First-principles data

crystal & space group & case & functional & remark & result & experiment \\
\hline
K$_{2}$Sc$_{2}$As$_{2}$O & I4/mmm, no. 139 & - & r2SCAN+rVV10 & - & energy of formation -1.8 eV/atom & - \\
Pd8CuGe2 & Immm & - & phonons alone in r2SCAN, at 300 K & - & mean free path of electrons at 300 K in r2SCAN, with any correction for spin-orbit coupling 12.7 nm; phonon-limited resistivity at 300 K 13.11 μΩ cm & - \\
C$_{10}$H$_{18}$N$_{2}$O$_{7}$Zn & P$\bar{1}$, no. 2 & - & r2SCAN+rVV10 & - & elastic constant (C24) 2.7 GPa; elastic constant (C25) 7.9 GPa; elastic constant (C26) 0.2 GPa; elastic constant (C34) 3.6 GPa; elastic constant (C35) 0.8 GPa; elastic constant (C36) 1.7 GPa & - \\
Li$_{13}$Mg$_{3}$Pd$_{5}$Ge$_{5}$Te$_{3}$ & R3m, no. 160 & - & r2SCAN+rVV10 & - & density 4.94 g/cm³; energy above competing phases 41 meV/atom; cohesive energy 3.34 eV/atom; states at Fermi level 0.23 per eV per atom & - \\
ZnSi$_{64}$ & P$\bar{4}$3m, no. 215 & - & r²SCAN & - & electrons per atom (filled shells, Zn 3d) 9.9; band centre from the valence band top (filled shells, Zn 3d) -8.53 eV; electrons per atom (filled shells, Si 3p) 2.8; band centre from the valence band top (filled shells, Si 3p) -4.42 eV & - \\
face-centered cubic holmium & - & - & r²SCAN & - & interband ε2 (3 eV) 11; interband ε2 (5 eV) 2.6 & - \\
TiZnSn & Amm2, no. 38 & - & r²SCAN & - & volume 18 Å³/atom & - \\
Cs2ZnCl2Br2 & I4/mmm & on the lattice of Cs2CdCl2Br2 & r2SCAN0+SOC & - & calculated band gap 5.2 eV & - \\
Ba2SrFeSe6 & I4/m & - & r²SCAN & - & largest spin moment on one atom 3.432 μB & - \\
U$_{2}$As & P2$_{1}$/m, no. 11 & - & r²SCAN & - & states at the Fermi level 1.04 per eV per atom & - \\
La$_{2}$Te & I4/mmm, no. 139 & - & r2SCAN+rVV10 & - & states at the Fermi level per eV per atom of its element (La 5d) 1.03; states at the Fermi level per eV per atom of its element (La 4f) 0.13; states at the Fermi level per eV per atom of its element (Te 5s) 0.009; states at the Fermi level per eV per atom of its element (Te 5p) 0.056 & - \\
Pd$_{2}$Cu$_{13}$ & P$\bar{1}$, no. 2 & - & GGA-PBEsol & - & density of states within about 0.4 eV of the Fermi level 0.325 states/eV per atom & - \\
Na$_{3}$Cu$_{3}$P$_{2}$ & R$\bar{3}$m, no. 166 & - & r2SCAN shifted to the HSE06 gap & - & refractive index at 589 nm (across c) 5.06; refractive index at 589 nm (along c) 3.14 & - \\
CaZn2P2 & P-3m1 & - & r²SCAN & - & mean electron mass 0.34 m_e & - \\
LaCu$_{3}$S$_{3}$ & P$\bar{3}$1m, no. 162 & - & r²SCAN & - & bulk modulus 81 GPa & - \\
W$_{3}$MoSe$_{4}$S$_{4}$ & P3m1, no. 156 & hole transport & r2SCAN+SOC & The undoped crystal's own electrons and holes change the coefficient by 10 μV/K or more up to 10¹⁹ per cm³ at 900 K, and the second set's often at heavier doping and lower temperature too. Those values hang on the gap, and on giving electrons and holes the same relaxation time. r2SCAN usually makes a gap too narrow. HSE06 gives these bands a gap of 0.95 eV & Seebeck coefficient at 900 K (doping 1e+18 per cm³) 61 μV/K; Seebeck coefficient at 900 K (doping 1e+19 per cm³) 376 μV/K; Seebeck coefficient at 900 K (doping 1e+20 per cm³) 218 μV/K; Seebeck coefficient at 900 K (doping 1e+21 per cm³) 100 μV/K & - \\
AgCuCdSiS4 & I-4 & V on Cu's site & r2SCAN with HSE06 band edges & - & transition level above valence band (+2/+1) 0.65 eV; transition level below conduction band (+2/+1) 1.46 eV; transition level above valence band (+1/0) 2.09 eV; transition level below conduction band (+1/0) 0.03 eV & - \\
6R-tantalum diselenide & R3m, no. 160 & +0.5% uniaxial strain along [11-20] & rev-vdW-DF2 & - & calculated band gap 0.0 eV & unstrained TaSe2 (P63/mmc): band gap 0 eV (a metal, no gap) \\
C15 Laves phase TaV$_{2}$ & - & - & PBEsol+SOC & - & electron phonon coupling lambda 0.67; three lowest branches share of lambda 21 %; superconducting temperature 5.1 K; superconducting temperature anisotropic 5.6 K; superconducting temperature by McMillan's formula 5.6 K; superconducting temperature by Allen and Dynes formula 5.8 K & superconducting temperature 3.6 K (C-15) \\
LaAm$_{3}$N$_{4}$ & Cmmm, no. 65 & - & r²SCAN & - & magnetisation 1.61 T; spin polarisation at Fermi level 99 % & - \\
BaMgAu$_{2}$Si$_{2}$ & P$\bar{3}$m1, no. 164 & - & r²SCAN & - & calculated band gap 0.0 eV & - \\
ScRuZn & I4mm, no. 107 & - & r²SCAN & - & reflectance (450 nm) 48 %; reflectance (550 nm) 45 %; reflectance (633 nm) 50 %; reflectance (650 nm) 51 % & - \\
lithium ditungstate (Li$_{2}$W$_{2}$O$_{7}$) & P$\bar{1}$, no. 2 & oxygen vacancy defect, site 2i at 0.08 0.71 0.87 & r2SCAN with HSE06 band edges & - & zero phonon line (hole capture at charge +1) 3.29 eV; relaxation energy (hole capture at charge +1) 1.27 eV; mean phonon energy (hole capture at charge +1) 71 meV; lower bound on the Huang Rhys factor (hole capture at charge +1) 18.0; classical barrier to nonradiative capture (hole capture at charge +1) 0.80 eV; emission peak if radiative (hole capture at charge +1) 2.02 eV & - \\
LaNi$_{2}$ & I4$_{1}$/amd, no. 141 & - & r²SCAN & - & volume 19 Å³/atom & LaNi2 (Fd-3m): volume 15.86 Å³/atom (diffraction) \\